Calculated properties

At the r2SCAN level, RhFeSr3O6 (space group R-3c, rhombohedral) shows a modulus of rigidity (G) of 68 GPa and a Young modulus of 173 GPa.
At the HSE06 level, the point defect Ca_Na in NaBS2O8 (space group P2/c, monoclinic) shows a (+/-) CTL above the VBM of 4.99 eV and a (+/-) CTL below the CBM of 3.25 eV.
At the r2SCAN level, ZrRbAsSe (space group R3m, rhombohedral) shows a modulus of rigidity (G) of 30 GPa and a Young modulus of 74 GPa.
At the r2SCAN level, HgCuAgGeS4 (space group I-4, tetragonal) shows a density-of-states mass of conduction electrons of 0.086 m0, an effective density of states at the conduction band edge at 300 K of 6.4e+17 cm⁻³, an energy distance from the lowest conduction band to the next of 2.19 eV, a hole effective mass mh* of 0.87 m0, a mdh* of 1.7 m0 and a valence-band effective DOS at 300 K of 5.5e+19 cm⁻³.
At the r2SCAN level, the (10-1) surface of Ca3NiAg (space group P21/m) (ending in CaAg over Ca) shows a surface energy γ of 0.63 J m⁻².
According to PET-MAD-S 1.6 (machine-learned potential), Ge7C (space group Amm2, orthorhombic) (biaxial ε∥ = +1.6%, (001) plane) has a lowest ω_opt(Γ) (< 0 if imaginary) of 64.69 1/cm.
At the r²SCAN+rVV10 level, a NbPd3(001)/magnesium oxide (100) stack (remark: this method failed a lab check: work of separation) shows an interface separation energy of 1.09 J m⁻².
At the r2SCAN level, Mg8Pt2Au (space group Immm) shows a wavelength at the reflectance minimum of 520 nm and a reflectivity at the dip wavelength of 52 %.
According to r2SCAN, Be2Si2As3P (space group C2, monoclinic) has a theoretical density of 3.73 g/cm3, an energy relative to competing phases of 5 meV atom⁻¹ and a cohesion energy of 3.94 eV per atom.
At the r2SCAN level, body-centered cubic Ba shows a root-mean-square displacement of Ba along one axis at 0 K of 0.053 angstrom.
At the vdW-DF-C09 level, TiSn4Se8Te2 (space group P3m1, trigonal) shows a density of states N(E) averaged over approximately EF ± 0.4 eV of 0.315 states/eV per atom.
At the r2SCAN level, AlAuHf4C2 (space group P-6m2, hexagonal) shows a CIE 1976 lightness of 72, a CIE a* of -1, a color parameter b* of 5 and a C* of 5.
According to HSE06, a rhombohedral SbI3(10-11) slab (space group R-3, rhombohedral) (I-terminated, with I and Sb beneath, from the bulk band edges) has a surface electron affinity (EA) of 3.76 eV.
According to LDA, V6WCr (space group P4/mmm) has a density of states N(E) averaged over approximately EF ± 0.2 eV of 1.435 states/eV per atom.
According to SCAN, NaBO2 (space group R-3c, rhombohedral) has a formation energy of -2.47 eV per atom. In the lab, it shows a formation enthalpy of -2.528 eV/atom (298 K).
At the r²SCAN with HSE06 band edges level, the point defect N_O in Ba2BO3Br (space group P-3m1, trigonal) shows a (+/0) CTL above the VBM of 0.88 eV, a (+/0) CTL below the CBM of 4.01 eV, a (0/-) CTL above the VBM of 2.71 eV and a (0/-) CTL below the CBM of 2.17 eV.
According to r2SCAN, In2Al5As4Sb3 (space group R3m) has a formation energy of -0.38 eV per atom.
At the r2SCAN level, Cs2Cd(SeO3)2 (space group R-3m) shows a Cs c-axis RMS displacement at 298 K of 0.130 angstrom, an rms displacement of Cs perpendicular to c at 298 K of 0.133 angstrom, a Cd c-axis RMS displacement at 298 K of 0.119 angstrom, an rms displacement of Cd perpendicular to c at 298 K of 0.095 angstrom, a Se c-axis RMS displacement at 298 K of 0.109 angstrom and an rms displacement of Se perpendicular to c at 298 K of 0.101 angstrom.
According to GW (G0W0 from r²SCAN), BeAg2SiSe4 (space group I-4, tetragonal) has a calculated E_gap of 2.66 eV.
According to r2SCAN, Al4Ga2Ag3 (space group P-1, triclinic) has a volume per atom of 16.6 Å3/atom.
According to r²SCAN with HSE06 band edges, the point defect Al_Ti in Ti3Bi4O12 (space group Pc, monoclinic) (site 2a: 0.58 0.25 0.36) (remark: further charges may be stable) has a (3+/-) CTL above the VBM of 0.59 eV and a (3+/-) CTL below the CBM of 3.24 eV.
At the r²SCAN+rVV10 level, C15H13Br4NO4 (space group P-1) shows a me* at 20° from [01−1] of 11 m0 and a me* at 18° from [110] of 46 m0.
At the r²SCAN + SOC level, holes in LiSbS2 (space group C2/c) (remark: The undoped crystal's own electrons and holes change the coefficient by 10 μV/K or more up to 10¹⁸ per cm³ at 600 K and up to 10¹⁹ at 900 K, and the second set's often at heavier doping and lower temperature too. Those values hang on the gap, and on giving electrons and holes the same relaxation time. r2SCAN usually makes a gap too narrow. HSE06 gives these bands a gap of 0.92 eV) shows a thermoelectric power (TEP) at 600 K with doping of 1e+18 per cubic centimetre of 414 μV K⁻¹, a thermoelectric power (TEP) at 600 K with doping of 1e+19 per cubic centimetre of 245 μV K⁻¹ and a thermoelectric power (TEP) at 600 K with doping of 1e+20 per cubic centimetre of 96 μV K⁻¹.
At the r2SCAN level, the 121Sb nuclear gamma resonance (NGR) spectrum of CuPdNiSb (space group F-43m, cubic) shows a Sb isomer shift relative to InSb of 2.60 mm/s and an e²qQ for Sb of 0.00 mm/s.
According to HSE06, LiTaO3 (space group Pm-3m) has a volume per atom of 12.1 Å3/atom. In the lab, LiTaO3 (R3c) shows a volume of 10.56 Å³/atom (diffraction).
At the r²SCAN+rVV10 level, ZnBaGeSe4 (space group Ama2, orthorhombic) shows an average Bader volume of Ba of 27.7 Å³, an average Bader volume of Zn of 14.3 Å³, an average Bader volume of Ge of 15.0 Å³ and an average Bader volume of Se of 34.8 Å³.
According to r2SCAN, Zr3As4O20 (space group P-1, triclinic) has a mean Bader charge on zirconium atoms of 2.77 e, a mean Bader charge on arsenic atoms of 2.92 e and a mean Bader charge on oxygen atoms of -1.00 e.
According to r²SCAN+rVV10, a magnesium oxide (100)/magnesium iodide (0001) stack has an interface separation energy of 0.251 J m⁻², a shortest film–substrate distance of 3.49 angstrom and an interface dipole Δ of 0.292 eV.
At the r²SCAN with HSE06 band edges level, a vanadium atom occupying a Nb lattice site in NbInO4 (space group P2/c, monoclinic) shows a (4+/3+) CTL above the VBM of 0.50 eV, a (4+/3+) CTL below the CBM of 4.30 eV, a (3+/2+) CTL above the VBM of 0.54 eV, a (3+/2+) CTL below the CBM of 4.27 eV, a (2+/0) CTL above the VBM of 0.92 eV and a (2+/0) CTL below the CBM of 3.89 eV.
According to r2SCAN, RuLuO4 (space group P2_1/c, monoclinic) has a formation energy of -2.28 eV per atom.
At the r2SCAN level, a ScBiO4(100) slab (space group I4_1md, tetragonal) (remark: may be polar) shows a surface energy γ of 1.24 J m⁻².
According to r2SCAN, ScZn2Ga (space group P4/mmm) (remark: metallic, and in good metals electrons carry most of the heat) has a Wiedemann–Franz electronic thermal conductivity at 300 K of 45 W m⁻¹ K⁻¹, a Pugh's ratio B/G of 1.76, a longitudinal sound velocity of 4.97 km s⁻¹, a shear sound velocity of 2.83 km s⁻¹, an average acoustic velocity of 3.14 km s⁻¹, a TD of 368 K and an amorphous limit of the lattice thermal conductivity of 0.91 W m⁻¹ K⁻¹.